DFT results

half-Heusler TiIrSb
functional: v2-sregTM
calculated electronic band gap: 1.0 eV
experiment: optical gap 2.4 eV (diffuse reflectance)

CaPuO4 in R-3m, (11-20) face, 5.8 Å film
functional: HSE06
remark: doubtful
calculated electronic band gap: 0.8 eV

Cs2NiICl6 in I4/mmm
functional: r²SCAN+U+rVV10
calculated electronic band gap: 0.0 eV

K2LiSbBr6 in R-3
functional: HSE06
calculated electronic band gap: 3.4 eV

LiAlO2 (lithium aluminate) in Fd-3m
functional: DD-RSH-CAM
calculated electronic band gap: 10.5 eV

RaAl2S4 in Cccm
functional: HSE06
calculated electronic band gap: 4.9 eV

Na2PmHoSe4 in P2/m
functional: HSE06
remark: 4f levels left out
calculated electronic band gap: 2.5 eV

IrB (iridium monoboride) in Cmcm, +1.5% biaxial strain in the (010) plane
functional: PBEsol+D3(BJ)+SOC
calculated electronic band gap: 0.0 eV

Ag3Cd in Pm-3m
functional: MS2
calculated electronic band gap: 0.0 eV

Cd2As3I in C2/c, +2% biaxial strain in the (010) plane, other dimensions held
functional: PBEsol
calculated electronic band gap: 0.7 eV

Na2MnCl4 in Cmmm
functional: HSE06
calculated electronic band gap: 5.2 eV

SrBa2YTe4 in P2/m
functional: BEEF-vdW
calculated electronic band gap: 0.0 eV

Cr5FeIr2N2 in I4/mmm
functional: PBEsol
calculated electronic band gap: 0.0 eV

orthorhombic ruthenium sesquisilicide
functional: r²SCANh
calculated electronic band gap: 1.1 eV
experiment: band gap 1.04 eV (orthorhombic, single crystal)

Li2NdReN4 in Pmn21
functional: HSE06
remark: 4f levels left out
calculated electronic band gap: 3.2 eV

KCuNiF6 in P4/nmm
functional: r²SCAN+U
calculated electronic band gap: 1.0 eV

Cs3Ca2SnCl9 in P-3m1
functional: HSE06
calculated electronic band gap: 4.7 eV

Sr3Al2VO9 in P-3m1
functional: HSE06
calculated electronic band gap: 0.0 eV

VO(PO4) in P4/n
functional: DD-r²SCANH
calculated electronic band gap: 4.4 eV

K2Li4SbAs in Pmm2
functional: HSE06
calculated electronic band gap: 1.3 eV

Th2FeB10 in Pbam
functional: r²SCAN
calculated electronic band gap: 0.0 eV

Pd7SnGe2 in I4/mmm, (100) face, 8.0 Å film
functional: mBEEF
calculated electronic band gap: 0.0 eV

TaNb2Mo3 in P4/mmm, (101) face, 9.1 Å film
functional: PBEsol
calculated electronic band gap: 0.0 eV

CuMnInSe3 in Cm
functional: HSE06
calculated electronic band gap: 1.3 eV